Task: estimate the r²SCAN result for VCr₂Ge (Ama2).
Answer: magnetic moment 0.1 μ_B/atom

Task: estimate the r²SCAN result for Cu₇Cd₆ (I4̄3m).
Answer: magnetic moment 0.0 μ_B/atom

Task: estimate the r²SCAN+U result for ZnMn₄O₅ (I4̄).
Answer: magnetic moment 0.0 μ_B/atom

Task: estimate the r²SCAN result for KMn₂P₂ (I4/mmm).
Answer: magnetic moment 0.0 μ_B/atom

Q: What does r²SCAN+U give for Bi12FeO20 (I222)?
A: The magnetic moment is 0.1 μ_B/atom.

Q: What does r²SCAN give for Co₂PdGeSi₂ (P4/mmm)?
A: The magnetic moment is 0.3 μ_B/atom.

Task: estimate the r²SCAN result for Y8MgAg2 (C2/m).
Answer: magnetic moment 0.0 μ_B/atom

Task: estimate the r²SCAN+rVV10 result for Tl₄CeY₃Se₈ (R3̄m).
Answer: magnetic moment 0.1 μ_B/atom

Task: estimate the r²SCAN result for LaCo2Cu (R-3m).
Answer: magnetic moment 0.0 μ_B/atom

Task: estimate the r²SCAN result for LiGa₂VN₄ (Pmn2₁).
Answer: magnetic moment 0.0 μ_B/atom

Q: What does r²SCAN+rVV10 give for BiScS₂ (C2/c)?
A: The magnetic moment is 0.0 μ_B/atom.

Task: estimate the PBEsol result for SrCrF₆ (R3̄) (remark: doubtful: it relaxed to a cell whose proportions differ from the given one's by over 8%).
Answer: magnetic moment 0.2 μ_B/atom

Task: estimate the HISS result for Li₃IrO₄ (Cmmm) (remark: not the ground state).
Answer: magnetic moment 0.2 μ_B/atom

Q: What does WC give for SrCuCrS₃ (P2₁/m) (spins up-down-up-down)?
A: The magnetic moment is 0.0 μ_B/atom.

Task: estimate the r²SCAN result for ZrVC2 (R-3m).
Answer: magnetic moment 0.0 μ_B/atom

Q: What does HSEsol give for CuSi₂P₃ (Cmc2₁)?
A: The magnetic moment is 0.0 μ_B/atom.

Task: estimate the r²SCAN+U+rVV10 result for CsCdCo₂Cl₈ (P1̄).
Answer: magnetic moment 0.0 μ_B/atom

Task: estimate the r²SCAN result for Ta₃Te₄ (C2/m).
Answer: magnetic moment 0.0 μ_B/atom

Task: estimate the r²SCAN+rVV10 result for NbFeNiAs (P2₁/m) (remark: the magnetic order is undecided).
Answer: magnetic moment 0.6 μ_B/atom

Q: What does r²SCAN give for VIr₆Al₅ (Immm)?
A: The magnetic moment is 0.0 μ_B/atom.

Task: estimate the r²SCAN+D3(BJ) result for VW3S7Te (P3m1).
Answer: magnetic moment 0.1 μ_B/atom

Task: estimate the r²SCAN result for Co8InSiAl6 (Fmmm).
Answer: magnetic moment 0.2 μ_B/atom

Task: estimate the r²SCAN result for Zn₃Ge₃N₄ (P3̄m1).
Answer: magnetic moment 0.0 μ_B/atom

Q: What does r²SCAN+U give for NiCr3P6Te2O24 (P1)?
A: The magnetic moment is 0.1 μ_B/atom.

Task: estimate the HSE06 result for a film, in (001) orientation, of Cr₂ZrS₄ (about 11 Å thick (on the ordered crystal's own axes)).
Answer: magnetic moment 1.0 μ_B/atom

Q: What does r²SCAN+U+rVV10 give for Cr₂AmF₁₂ (P1̄)?
A: The magnetic moment is 0.6 μ_B/atom.

Q: What does r²SCAN+rVV10 give for Rb₅PdPoO₂ (P4/mmm)?
A: The magnetic moment is 0.0 μ_B/atom.

Q: What does r²SCAN give for Zr₄Mn₂In₅ (P2/m)?
A: The magnetic moment is 0.4 μ_B/atom.

Task: estimate the r²SCAN+rVV10 result for LiGdBr (P3̄m1).
Answer: magnetic moment 0.0 μ_B/atom

Q: What does r²SCAN+rVV10 give for In₂GeS₅ (Imm2)?
A: The magnetic moment is 0.0 μ_B/atom.

When HoFe2Ge2 (I4/mmm) is measured, the saturation moment per atom is 1.94 μB (along c, 2 K, SQUID magnetisation at 55 kOe).
Q: What does r²SCAN give for HoFe₂Ge₂ (I4/mmm) (remark: 4f moments left out)?
A: The magnetic moment is 1.1 μ_B/atom.

Q: What does r²SCAN give for CaCrGe3 (P63/mmc)?
A: The magnetic moment is 0.0 μ_B/atom.